First-principles data

antifluorite dimagnesium stannide (Mg2Sn) | DFT (PBEsol) | isotropically averaged linear thermal expansion coefficient (TEC) at room temperature: 16.63 10⁻⁶/K | heat-capacity-weighted average of the mode Grüneisen parameters at room temperature: 1.443 | Cp at room temperature: 72.21 J/(mol K) | standard entropy at 298.15 K: 103.89 J/(mol K) [experimental value: linear thermal expansion coefficient 16 10⁻⁶/K (300 K), Grüneisen parameter 1.27 (high-temperature value, thermal expansion), heat capacity 72.5 J/(mol K) (300 K), standard entropy 24.25 cal/(mol K) (298 K)]
Ru in Fm-3m | DFT (PBEsol) | isotropically averaged linear thermal expansion coefficient (TEC) at room temperature: 7.565 10⁻⁶/K | heat-capacity-weighted average of the mode Grüneisen parameters at room temperature: 2.592 | Cp at room temperature: 24.69 J/(mol K) | standard entropy at 298.15 K: 31.11 J/(mol K) [experimental value: Ru (close-packed hexagonal, P63/mmc): standard entropy 6.82 cal/(mol K); Ru (hcp, P63/mmc): linear thermal expansion coefficient 6.4 10⁻⁶/K, heat capacity 24.1 J/(mol K) (at 0 or 20 C, source inconsistent)]
Ru4HfSi3 in Im-3m | PET-OMAD-S (machine-learned potential) | isotropically averaged linear thermal expansion coefficient (TEC) at room temperature: 8.120 10⁻⁶/K | heat-capacity-weighted average of the mode Grüneisen parameters at room temperature: 2.129 | Cp at room temperature: 183.36 J/(mol K) | standard entropy at 298.15 K: 212.32 J/(mol K)
Y4CuIr3 in Im-3m | PET-OMAD-S (machine-learned potential) | isotropically averaged linear thermal expansion coefficient (TEC) at room temperature: 10.26 10⁻⁶/K | heat-capacity-weighted average of the mode Grüneisen parameters at room temperature: 1.760 | Cp at room temperature: 196.32 J/(mol K) | standard entropy at 298.15 K: 323.28 J/(mol K)
Ag3InGa2O6 in C2/m | DFT (PBEsol) | isotropically averaged linear thermal expansion coefficient (TEC) at room temperature: 7.644 10⁻⁶/K | heat-capacity-weighted average of the mode Grüneisen parameters at room temperature: 1.205 | Cp at room temperature: 244.7 J/(mol K) | standard entropy at 298.15 K: 286.1 J/(mol K)
BaSrAlTaO6 in F-43m | PET-OMAD-S (machine-learned potential) | isotropically averaged linear thermal expansion coefficient (TEC) at room temperature: 8.657 10⁻⁶/K | heat-capacity-weighted average of the mode Grüneisen parameters at room temperature: 1.663 | Cp at room temperature: 200.0 J/(mol K) | standard entropy at 298.15 K: 210.8 J/(mol K)
zinc-blende germanium carbide (GeC) | r2SCAN meta-GGA | isotropically averaged linear thermal expansion coefficient (TEC) at room temperature: 3.443 10⁻⁶/K | heat-capacity-weighted average of the mode Grüneisen parameters at room temperature: 0.859 | Cp at room temperature: 32.68 J/(mol K) | standard entropy at 298.15 K: 28.04 J/(mol K)
ZrHfO4 in I41/a | DFT (PBEsol) | isotropically averaged linear thermal expansion coefficient (TEC) at room temperature: 10.59 10⁻⁶/K | linear thermal expansion coefficient perpendicular to the c axis at room temperature: 8.893 10⁻⁶/K | c-axis coefficient of thermal expansion (CTE) at room temperature: 13.98 10⁻⁶/K | heat-capacity-weighted average of the mode Grüneisen parameters at room temperature: 2.121 | Cp at room temperature: 116.22 J/(mol K) | standard entropy at 298.15 K: 115.50 J/(mol K)
Zr2ScAl9 in P-3m1 | DFT (PBEsol) | isotropically averaged linear thermal expansion coefficient (TEC) at room temperature: 11.43 10⁻⁶/K | heat-capacity-weighted average of the mode Grüneisen parameters at room temperature: 1.601 | Cp at room temperature: 274.8 J/(mol K) | standard entropy at 298.15 K: 290.5 J/(mol K)
LuGaB2O6 in R-3 | r2SCAN meta-GGA | isotropically averaged linear thermal expansion coefficient (TEC) at room temperature: 4.483 10⁻⁶/K | heat-capacity-weighted average of the mode Grüneisen parameters at room temperature: 0.915 | Cp at room temperature: 157.4 J/(mol K) | standard entropy at 298.15 K: 148.5 J/(mol K)
RhSi2 in Fm-3m | DFT (PBEsol) | isotropically averaged linear thermal expansion coefficient (TEC) at room temperature: 7.353 10⁻⁶/K | heat-capacity-weighted average of the mode Grüneisen parameters at room temperature: 1.574 | Cp at room temperature: 67.62 J/(mol K) | standard entropy at 298.15 K: 77.97 J/(mol K)
ilmenite-type zinc metagermanate (ZnGeO3) in R-3 | DFT (PBEsol) | isotropically averaged linear thermal expansion coefficient (TEC) at room temperature: 8.425 10⁻⁶/K | heat-capacity-weighted average of the mode Grüneisen parameters at room temperature: 1.467 | Cp at room temperature: 94.70 J/(mol K) | standard entropy at 298.15 K: 89.10 J/(mol K)
Sr2GaNbO6 in I4/m | DFT (PBEsol) (remark: doubtful: the cell is unstable against strain in DFT) | isotropically averaged linear thermal expansion coefficient (TEC) at room temperature: 9.993 10⁻⁶/K | heat-capacity-weighted average of the mode Grüneisen parameters at room temperature: 1.867 | Cp at room temperature: 204.9 J/(mol K) | standard entropy at 298.15 K: 221.6 J/(mol K)
Ta3NbAs4 in C2 | r2SCAN meta-GGA | isotropically averaged linear thermal expansion coefficient (TEC) at room temperature: 6.117 10⁻⁶/K | heat-capacity-weighted average of the mode Grüneisen parameters at room temperature: 1.522 | Cp at room temperature: 186.56 J/(mol K) | standard entropy at 298.15 K: 237.84 J/(mol K)
zircon scandium orthovanadate (ScVO4) | r2SCAN meta-GGA | isotropically averaged linear thermal expansion coefficient (TEC) at room temperature: 5.280 10⁻⁶/K | heat-capacity-weighted average of the mode Grüneisen parameters at room temperature: 1.006 | Cp at room temperature: 109.80 J/(mol K) | standard entropy at 298.15 K: 107.40 J/(mol K) [experimental value: linear thermal expansion coefficient 4.05 10⁻⁶/K (zircon, along a, 293 to 1473 K, high-temperature XRD)]
SiCO4 in C2221 | PET-OMAD-S (machine-learned potential) | isotropically averaged linear thermal expansion coefficient (TEC) at room temperature: 12.63 10⁻⁶/K | heat-capacity-weighted average of the mode Grüneisen parameters at room temperature: 0.938 | Cp at room temperature: 80.58 J/(mol K) | standard entropy at 298.15 K: 67.98 J/(mol K)
Hf3ZrC4 in Pm-3m | PET-OMAD-S (machine-learned potential) | isotropically averaged linear thermal expansion coefficient (TEC) at room temperature: 6.201 10⁻⁶/K | heat-capacity-weighted average of the mode Grüneisen parameters at room temperature: 1.615 | Cp at room temperature: 154.48 J/(mol K) | standard entropy at 298.15 K: 159.36 J/(mol K)
CsCl-type LuPd in Pm-3m | PET-OMAD-S (machine-learned potential) | isotropically averaged linear thermal expansion coefficient (TEC) at room temperature: 15.68 10⁻⁶/K | heat-capacity-weighted average of the mode Grüneisen parameters at room temperature: 2.283 | Cp at room temperature: 50.74 J/(mol K) | standard entropy at 298.15 K: 98.18 J/(mol K)
A15 Nb3Pt | DFT (PBEsol) | isotropically averaged linear thermal expansion coefficient (TEC) at room temperature: 6.413 10⁻⁶/K | heat-capacity-weighted average of the mode Grüneisen parameters at room temperature: 1.789 | Cp at room temperature: 99.28 J/(mol K) | standard entropy at 298.15 K: 143.68 J/(mol K)
magnesium monoxide (MgO) in F-43m | PET-OMAD-S (machine-learned potential) | isotropically averaged linear thermal expansion coefficient (TEC) at room temperature: 5.338 10⁻⁶/K | heat-capacity-weighted average of the mode Grüneisen parameters at room temperature: 0.747 | Cp at room temperature: 36.90 J/(mol K) | standard entropy at 298.15 K: 30.42 J/(mol K) [experimental value: MgO (Fm-3m): linear thermal expansion coefficient 11.2 10⁻⁶/K (powder, 300 K, X-ray diffraction), Grüneisen parameter 1.53, standard entropy 6.4 cal/(mol K) (298 K, low-temperature heat capacity); MgO (periclase, Fm-3m): heat capacity 37.8 J/(mol K) (298 K)]
GaBN2 in P-4m2 | DFT (PBEsol) | isotropically averaged linear thermal expansion coefficient (TEC) at room temperature: 3.620 10⁻⁶/K | heat-capacity-weighted average of the mode Grüneisen parameters at room temperature: 1.026 | Cp at room temperature: 56.44 J/(mol K) | standard entropy at 298.15 K: 39.916 J/(mol K)
magnesium germanium diphosphide (MgGeP2) in I-42d | PET-OMAD-S (machine-learned potential) | isotropically averaged linear thermal expansion coefficient (TEC) at room temperature: 3.950 10⁻⁶/K | heat-capacity-weighted average of the mode Grüneisen parameters at room temperature: 0.478 | Cp at room temperature: 87.52 J/(mol K) | standard entropy at 298.15 K: 105.96 J/(mol K)
Ti3AlC in Pm-3m | PET-OMAD-S (machine-learned potential) | isotropically averaged linear thermal expansion coefficient (TEC) at room temperature: 5.904 10⁻⁶/K | heat-capacity-weighted average of the mode Grüneisen parameters at room temperature: 1.111 | Cp at room temperature: 101.85 J/(mol K) | standard entropy at 298.15 K: 104.05 J/(mol K)
Pt4InSn7 in P-43m | DFT (PBEsol) | isotropically averaged linear thermal expansion coefficient (TEC) at room temperature: 11.48 10⁻⁶/K | heat-capacity-weighted average of the mode Grüneisen parameters at room temperature: 2.039 | Cp at room temperature: 299.9 J/(mol K) | standard entropy at 298.15 K: 506.0 J/(mol K)
Zr4C3P in Pm-3m | DFT (PBEsol) | isotropically averaged linear thermal expansion coefficient (TEC) at room temperature: 7.742 10⁻⁶/K | heat-capacity-weighted average of the mode Grüneisen parameters at room temperature: 1.979 | Cp at room temperature: 164.80 J/(mol K) | standard entropy at 298.15 K: 163.68 J/(mol K)
LuZrRu2 in Fm-3m | DFT (PBEsol) | isotropically averaged linear thermal expansion coefficient (TEC) at room temperature: 7.540 10⁻⁶/K | heat-capacity-weighted average of the mode Grüneisen parameters at room temperature: 1.683 | Cp at room temperature: 97.64 J/(mol K) | standard entropy at 298.15 K: 139.32 J/(mol K)
HfTi2Ir9 in P-3m1 | r2SCAN meta-GGA | isotropically averaged linear thermal expansion coefficient (TEC) at room temperature: 6.734 10⁻⁶/K | heat-capacity-weighted average of the mode Grüneisen parameters at room temperature: 2.322 | Cp at room temperature: 294.6 J/(mol K) | standard entropy at 298.15 K: 411.6 J/(mol K)
monoclinic gallium sesquioxide (Ga2O3) | r2SCAN meta-GGA | isotropically averaged linear thermal expansion coefficient (TEC) at room temperature: 4.605 10⁻⁶/K | heat-capacity-weighted average of the mode Grüneisen parameters at room temperature: 0.877 | Cp at room temperature: 91.70 J/(mol K) | standard entropy at 298.15 K: 85.95 J/(mol K) [experimental value: linear thermal expansion coefficient 3.65 10⁻⁶/K (295 K, powder X-ray diffraction), heat capacity 22.433 cal/(mol K) (298 K), standard entropy 84.6 J/(mol K) (298 K)]
LiAlSi in F-43m | DFT (PBEsol) | isotropically averaged linear thermal expansion coefficient (TEC) at room temperature: 11.37 10⁻⁶/K | heat-capacity-weighted average of the mode Grüneisen parameters at room temperature: 1.109 | Cp at room temperature: 63.69 J/(mol K) | standard entropy at 298.15 K: 60.87 J/(mol K)
Ag3VTe4 in P-43m | DFT (PBEsol) | isotropically averaged linear thermal expansion coefficient (TEC) at room temperature: 9.237 10⁻⁶/K | heat-capacity-weighted average of the mode Grüneisen parameters at room temperature: 0.463 | Cp at room temperature: 192.72 J/(mol K) | standard entropy at 298.15 K: 349.28 J/(mol K)
Sc3BSn in Pm-3m | DFT (PBEsol) (remark: doubtful: differences from other cells or methods may come from unequal k-meshes, smearings or other settings) | isotropically averaged linear thermal expansion coefficient (TEC) at room temperature: 8.873 10⁻⁶/K | heat-capacity-weighted average of the mode Grüneisen parameters at room temperature: 1.287 | Cp at room temperature: 109.20 J/(mol K) | standard entropy at 298.15 K: 136.80 J/(mol K)
A15 Nb3Ir | PET-OMAD-S (machine-learned potential) | isotropically averaged linear thermal expansion coefficient (TEC) at room temperature: 6.389 10⁻⁶/K | heat-capacity-weighted average of the mode Grüneisen parameters at room temperature: 1.661 | Cp at room temperature: 96.56 J/(mol K) | standard entropy at 298.15 K: 142.84 J/(mol K)